Calculated properties

When Cu2Al2Se3S (Pm) is calculated with r²SCAN, the average volume per atom is 25.7 A^3/atom.
In experiments on ZrGa2 (Cmmm), the volume is 17.69 Å³/atom (diffraction). We ran HSE06 on ZrGa2 (P6/mmm) and found that its average volume per atom is 17.7 A^3/atom.